Ca$_{2}$CrMoO$_{8}$ (I$\bar{4}$m2); r2SCAN; average linear CTE at 300 K: 7.348 ×10⁻⁶ K⁻¹; basal-plane linear expansion coefficient α$_{⊥}$ at 300 K: 2.879 ×10⁻⁶ K⁻¹; linear thermal expansion coefficient parallel to the c axis at 300 K: 16.29 ×10⁻⁶ K⁻¹; thermodynamic Grüneisen parameter γ$_{th}$ at 300 K: 0.819; constant-pressure heat capacity at 300 K: 224.2 J/(mol K); S(298.15 K): 252.0 J/(mol K)
Ru$_{3}$Zr$_{2}$Si (P$\bar{3}$m1); PET-OMAD-S (machine-learned potential); average linear CTE at 300 K: 7.345 ×10⁻⁶ K⁻¹; thermodynamic Grüneisen parameter γ$_{th}$ at 300 K: 1.859; constant-pressure heat capacity at 300 K: 139.80 J/(mol K); S(298.15 K): 168.18 J/(mol K)
MgGeN$_{2}$ (R$\bar{3}$m); PBEsol; average linear CTE at 300 K: 9.027 ×10⁻⁶ K⁻¹; thermodynamic Grüneisen parameter γ$_{th}$ at 300 K: 1.663; constant-pressure heat capacity at 300 K: 74.32 J/(mol K); S(298.15 K): 59.12 J/(mol K)
C-type Lu$_{2}$Si$_{2}$O$_{7}$; PET-OMAD-S (machine-learned potential); average linear CTE at 300 K: -1.973 ×10⁻⁶ K⁻¹; thermodynamic Grüneisen parameter γ$_{th}$ at 300 K: -0.353; constant-pressure heat capacity at 300 K: 195.9 J/(mol K); S(298.15 K): 208.0 J/(mol K); vs experiment: linear thermal expansion coefficient 5.4 10⁻⁶/K (polycrystal, 295 to 1523 K, dilatometry up to 1250 °C)
Sr5Mg3Ge4 (P-43m); r2SCAN; average linear CTE at 300 K: 17.41 ×10⁻⁶ K⁻¹; thermodynamic Grüneisen parameter γ$_{th}$ at 300 K: 1.436; constant-pressure heat capacity at 300 K: 295.3 J/(mol K); S(298.15 K): 472.6 J/(mol K)
zinc-blende SiGe, under an applied pressure of 6 GPa; PET-OMAD-S (machine-learned potential); average linear CTE at 300 K: 1.625 ×10⁻⁶ K⁻¹; thermodynamic Grüneisen parameter γ$_{th}$ at 300 K: 0.285; constant-pressure heat capacity at 300 K: 42.30 J/(mol K); S(298.15 K): 51.00 J/(mol K)
rock-salt RbI (Fm$\bar{3}$m); PBEsol; average linear CTE at 300 K: 41.92 ×10⁻⁶ K⁻¹; thermodynamic Grüneisen parameter γ$_{th}$ at 300 K: 1.645; constant-pressure heat capacity at 300 K: 52.62 J/(mol K); S(298.15 K): 118.24 J/(mol K); vs experiment: linear thermal expansion coefficient 43 10⁻⁶/K (NaCl type), Grüneisen parameter 1.73 (298.15 K, thermodynamic), heat capacity 51.81 J/(mol K) (298 K), standard entropy 118 J/(mol K) (298.15 K, evaluated compilation)
B2 PdAl (Pm-3m); PET-OMAD-S (machine-learned potential); average linear CTE at 300 K: 14.62 ×10⁻⁶ K⁻¹; thermodynamic Grüneisen parameter γ$_{th}$ at 300 K: 2.467; constant-pressure heat capacity at 300 K: 47.80 J/(mol K); S(298.15 K): 65.16 J/(mol K)
TiIrGe (F-43m); r2SCAN; average linear CTE at 300 K: 7.321 ×10⁻⁶ K⁻¹; thermodynamic Grüneisen parameter γ$_{th}$ at 300 K: 1.663; constant-pressure heat capacity at 300 K: 73.92 J/(mol K); S(298.15 K): 102.33 J/(mol K)
α-CuInSe$_{2}$; r2SCAN; average linear CTE at 300 K: 8.200 ×10⁻⁶ K⁻¹; thermodynamic Grüneisen parameter γ$_{th}$ at 300 K: 0.931; constant-pressure heat capacity at 300 K: 96.32 J/(mol K); S(298.15 K): 158.96 J/(mol K); vs experiment: linear thermal expansion coefficient 6.6 10⁻⁶/K (chalcopyrite, 300 K), standard entropy 158.2 J/(mol K) (298.15 K, adiabatic calorimetry)
powellite (CaMoO$_{4}$); PET-OMAD-S (machine-learned potential); average linear CTE at 300 K: 14.74 ×10⁻⁶ K⁻¹; thermodynamic Grüneisen parameter γ$_{th}$ at 300 K: 1.442; constant-pressure heat capacity at 300 K: 116.34 J/(mol K); S(298.15 K): 124.92 J/(mol K); vs experiment: linear thermal expansion coefficient 15.9 10⁻⁶/K (scheelite, polycrystal, 298 to 1123 K, dilatometry), Grüneisen parameter 0.884 (293 K, Hill average from single-crystal elastic constants), heat capacity 114.3 J/(mol K) (single crystal, 298 K), standard entropy 122.6 J/(mol K) (298.15 K, evaluated compilation)
CuAgAl$_{2}$Te$_{4}$ (I$\bar{4}$); r2SCAN; average linear CTE at 300 K: 8.589 ×10⁻⁶ K⁻¹; thermodynamic Grüneisen parameter γ$_{th}$ at 300 K: 0.990; constant-pressure heat capacity at 300 K: 189.76 J/(mol K); S(298.15 K): 316.32 J/(mol K)
VMo (Pm-3m); PET-OMAD-S (machine-learned potential); average linear CTE at 300 K: 6.847 ×10⁻⁶ K⁻¹; thermodynamic Grüneisen parameter γ$_{th}$ at 300 K: 1.630; constant-pressure heat capacity at 300 K: 46.14 J/(mol K); S(298.15 K): 54.00 J/(mol K)
KNa7Se4 (P-43m); PET-OMAD-S (machine-learned potential); average linear CTE at 300 K: 30.48 ×10⁻⁶ K⁻¹; thermodynamic Grüneisen parameter γ$_{th}$ at 300 K: 1.441; constant-pressure heat capacity at 300 K: 300.4 J/(mol K); S(298.15 K): 468.4 J/(mol K)
ZnAlGaSe$_{4}$ (I$\bar{4}$); PET-OMAD-S (machine-learned potential); average linear CTE at 300 K: 10.43 ×10⁻⁶ K⁻¹; thermodynamic Grüneisen parameter γ$_{th}$ at 300 K: 0.779; constant-pressure heat capacity at 300 K: 163.73 J/(mol K); S(298.15 K): 243.32 J/(mol K)
CaRu$_{2}$P$_{2}$ (I4/mmm); PET-OMAD-S (machine-learned potential); average linear CTE at 300 K: 9.976 ×10⁻⁶ K⁻¹; thermodynamic Grüneisen parameter γ$_{th}$ at 300 K: 1.280; constant-pressure heat capacity at 300 K: 111.30 J/(mol K); S(298.15 K): 123.45 J/(mol K)
Sc$_{4}$Cu$_{3}$Ru (Im$\bar{3}$m); PBEsol; average linear CTE at 300 K: 12.22 ×10⁻⁶ K⁻¹; thermodynamic Grüneisen parameter γ$_{th}$ at 300 K: 1.682; constant-pressure heat capacity at 300 K: 196.64 J/(mol K); S(298.15 K): 279.76 J/(mol K)
rhombohedral GaF$_{3}$; PBEsol; average linear CTE at 300 K: 20.34 ×10⁻⁶ K⁻¹; basal-plane linear expansion coefficient α$_{⊥}$ at 300 K: 29.41 ×10⁻⁶ K⁻¹; linear thermal expansion coefficient parallel to the c axis at 300 K: 2.199 ×10⁻⁶ K⁻¹; thermodynamic Grüneisen parameter γ$_{th}$ at 300 K: 0.684; constant-pressure heat capacity at 300 K: 83.16 J/(mol K); S(298.15 K): 87.20 J/(mol K); vs experiment: heat capacity 89.01 J/(mol K) (298 K), standard entropy 96 J/(mol K) (298.15 K)
NiPdIn$_{2}$ (P4/mmm); PET-OMAD-S (machine-learned potential); average linear CTE at 300 K: 18.21 ×10⁻⁶ K⁻¹; thermodynamic Grüneisen parameter γ$_{th}$ at 300 K: 2.834; constant-pressure heat capacity at 300 K: 101.40 J/(mol K); S(298.15 K): 167.80 J/(mol K)
antifluorite Na2Se (Fm-3m); PET-OMAD-S (machine-learned potential); average linear CTE at 300 K: 31.21 ×10⁻⁶ K⁻¹; thermodynamic Grüneisen parameter γ$_{th}$ at 300 K: 1.449; constant-pressure heat capacity at 300 K: 74.94 J/(mol K); S(298.15 K): 113.34 J/(mol K)
A15 Nb$_{3}$Au; r2SCAN; average linear CTE at 300 K: 7.782 ×10⁻⁶ K⁻¹; thermodynamic Grüneisen parameter γ$_{th}$ at 300 K: 1.946; constant-pressure heat capacity at 300 K: 100.80 J/(mol K); S(298.15 K): 152.80 J/(mol K)
CoPtSi$_{4}$ (P4/mmm); PET-OMAD-S (machine-learned potential); average linear CTE at 300 K: 9.548 ×10⁻⁶ K⁻¹; thermodynamic Grüneisen parameter γ$_{th}$ at 300 K: 1.861; constant-pressure heat capacity at 300 K: 130.74 J/(mol K); S(298.15 K): 136.92 J/(mol K)
CuAgHgSiTe$_{4}$ (I$\bar{4}$); PET-OMAD-S (machine-learned potential); average linear CTE at 300 K: 6.139 ×10⁻⁶ K⁻¹; thermodynamic Grüneisen parameter γ$_{th}$ at 300 K: 0.671; constant-pressure heat capacity at 300 K: 191.76 J/(mol K); S(298.15 K): 358.24 J/(mol K)
PdPt3Al8 (Pm-3m); r2SCAN; average linear CTE at 300 K: 8.298 ×10⁻⁶ K⁻¹; thermodynamic Grüneisen parameter γ$_{th}$ at 300 K: 1.540; constant-pressure heat capacity at 300 K: 278.6 J/(mol K); S(298.15 K): 347.2 J/(mol K)
WC-type MoN; PET-OMAD-S (machine-learned potential); average linear CTE at 300 K: 6.906 ×10⁻⁶ K⁻¹; thermodynamic Grüneisen parameter γ$_{th}$ at 300 K: 2.001; constant-pressure heat capacity at 300 K: 40.40 J/(mol K); S(298.15 K): 38.46 J/(mol K)
Ti6AlGaC2 (Fm-3m); r2SCAN; average linear CTE at 300 K: 6.588 ×10⁻⁶ K⁻¹; thermodynamic Grüneisen parameter γ$_{th}$ at 300 K: 1.336; constant-pressure heat capacity at 300 K: 210.4 J/(mol K); S(298.15 K): 231.3 J/(mol K)
Co$_{2}$Si$_{3}$Ge (Pn$\bar{3}$m); PET-OMAD-S (machine-learned potential); average linear CTE at 300 K: 13.71 ×10⁻⁶ K⁻¹; thermodynamic Grüneisen parameter γ$_{th}$ at 300 K: 2.358; constant-pressure heat capacity at 300 K: 134.10 J/(mol K); S(298.15 K): 134.46 J/(mol K)
B1 CsBr; LDA; average linear CTE at 300 K: 27.91 ×10⁻⁶ K⁻¹; thermodynamic Grüneisen parameter γ$_{th}$ at 300 K: 1.475; constant-pressure heat capacity at 300 K: 51.28 J/(mol K); S(298.15 K): 112.12 J/(mol K); vs experiment: CsBr (Pm-3m): heat capacity 52.93 J/(mol K) (298 K), standard entropy 113.05 J/(mol K) (298 K); CsBr (cubic, Pm-3m): linear thermal expansion coefficient 48 10⁻⁶/K (single crystal); CsBr (phase not stated): Grüneisen parameter 1.93 (at normal volume (V/V0 = 1))
Ga$_{3}$BP$_{4}$ (Cm); r2SCAN; average linear CTE at 300 K: 4.748 ×10⁻⁶ K⁻¹; thermodynamic Grüneisen parameter γ$_{th}$ at 300 K: 0.737; constant-pressure heat capacity at 300 K: 164.96 J/(mol K); S(298.15 K): 176.80 J/(mol K)
B2 ZrRu; PET-OMAD-S (machine-learned potential); average linear CTE at 300 K: 6.669 ×10⁻⁶ K⁻¹; thermodynamic Grüneisen parameter γ$_{th}$ at 300 K: 1.587; constant-pressure heat capacity at 300 K: 47.46 J/(mol K); S(298.15 K): 62.60 J/(mol K)
Fe (Fm-3m); r2SCAN (remark: doubtful); average linear CTE at 300 K: 9.223 ×10⁻⁶ K⁻¹; thermodynamic Grüneisen parameter γ$_{th}$ at 300 K: 2.181; constant-pressure heat capacity at 300 K: 24.33 J/(mol K); vs experiment: Fe (Im-3m): linear thermal expansion coefficient 12.1 10⁻⁶/K (298 K), heat capacity 26 J/(mol K) (273 to 373 K); Fe (bcc, Im-3m): Grüneisen parameter 1.6
CsCl-type ScPd; PBEsol; average linear CTE at 300 K: 13.38 ×10⁻⁶ K⁻¹; thermodynamic Grüneisen parameter γ$_{th}$ at 300 K: 2.163; constant-pressure heat capacity at 300 K: 50.02 J/(mol K); S(298.15 K): 79.66 J/(mol K)